{"compound": "MnCuAs", "space_group": "Pnma", "lab value": "Debye temperature 274 K (orthorhombic TiNiSi-type, single crystal, calorimetric, low-temperature heat capacity fit)", "method": "r²SCAN", "ratio of bulk modulus to shear modulus": 2.58, "longitudinal sound velocity [km/s]": 4.50, "transverse sound velocity [km/s]": 2.27, "average sound velocity [km/s]": 2.55, "θ_D [K]": 306, "lower limit of lattice thermal conductivity [W/m-K]": 0.82}
{"compound": "NbSe2 (niobium(IV) selenide)", "space_group": "P6_3/mmc", "method": "SCAN+rVV10", "ΔE_f [eV/atom]": -0.92}
{"compound": "CuP10", "space_group": "P-1", "system": "germanium substituting for phosphorus (Ge_P), site 2i at 0.5 0.63 0.25, in the growth that favours it most", "method": "r2SCAN+rVV10 with HSE06 band edges", "E_f(q = -1, E_F = E_VBM) [eV]": 1.46}
{"compound": "Ba5Ge3", "space_group": "P4/ncc", "method": "r²SCAN", "unscreened free-carrier plasma energy ħω_p [eV]": 0.78, "smallest principal Drude plasma energy ħω_p [eV]": 0.63, "lowest plasmon frequency [eV]": 9.27, "fraction of incident sunlight absorbed by an opaque specimen [%]": 58, "visible light transmission (VLT) through a 10 nm film [%]": 30, "spectral width of the hyperbolic regime [eV]": 0.00}
{"compound": "Nb3Ir on top of 6H-SiC(000-1)", "method": "r²SCAN", "energy per unit interface area [J/m²]": 1.63}
{"compound": "Sc4SnN2Se", "space_group": "P-6m2", "method": "HISS", "DOS near E_F (about ±0.2 eV) [states/eV per atom]": 0.284}
{"compound": "Ta5Nb6Sb", "space_group": "Immm", "method": "r²SCAN", "Drude plasma energy ħΩ_p [eV]": 4.19, "RMS Fermi velocity [×10⁵ m/s]": 3.26, "resistivity–mean free path product (ρλ) [×10⁻¹⁶ Ω m²]": 9.95, "lowest plasma frequency ω_p [eV]": 3.37, "maximum plasma frequency [eV]": 5.04, "resistivity × MFP along the best axis [×10⁻¹⁶ Ω m²]": 7.24}
{"compound": "Ag3SbO4", "space_group": "P-43n", "system": "-2% uniaxial strain along [110]", "method": "GGA-PBEsol", "theoretical energy gap [eV]": 0.00}
{"compound": "CaAc2HfO6", "space_group": "P2_1/c", "method": "r²SCAN", "hull distance [meV/atom]": 0.0, "cohesion energy [eV/atom]": 6.93, "density [g/cm³]": 8.41, "ΔE_f with SOC [eV/atom]": -3.670}
{"compound": "K2TiSi3O9", "space_group": "R3", "method": "r2SCAN shifted to the HSE06 gap", "long-wavelength refractive index": 1.65, "electronic contribution to the dielectric constant": 2.71, "refractive index at 589 nm": 1.67, "long-wavelength birefringence": 0.027, "birefringence Δn at 589 nm": 0.030, "Abbe's number": 39}
{"compound": "C2H8N8O6Sr", "space_group": "C2/c", "method": "r2SCAN+rVV10", "minimum oxygen–hydrogen bond distance d_min [Å]": 0.97, "minimum oxygen–nitrogen bond distance d_min [Å]": 1.30, "shortest N–N distance [Å]": 1.31, "minimum carbon–nitrogen bond distance d_min [Å]": 1.34, "minimum strontium–oxygen bond distance d_min [Å]": 2.50}
{"compound": "Li4MnPtO6", "space_group": "C2", "method": "r2SCAN+U shifted to the HSE06 gap", "RI (λ = 589 nm, ⊥ ab plane)": 2.22, "refractive index at 589 nm for light polarized along b": 2.40, "refractive index n along [100] at λ = 589 nm": 2.42}
{"compound": "Mg3SeS2", "space_group": "Cc", "method": "r²SCAN", "highest polar LO phonon frequency [cm^-1]": 411}
{"compound": "Na3BS3", "space_group": "C2/c", "system": "neutral Na vacancy (site 1 of 2), 28-atom cell", "method": "GGA-PBEsol", "theoretical widest DOS gap near the Fermi level E_F [eV]": 2.348, "theoretical energy separation between the highest filled and lowest empty states [eV]": 0.000}
{"compound": "ScCrPt6", "space_group": "P4/mmm", "method": "r²SCAN", "volume per atom [Å³ per atom]": 15.3}
{"compound": "Ba3RhAs3", "space_group": "C2/m", "method": "r²SCAN", "ΔE_f [eV/atom]": -1.17}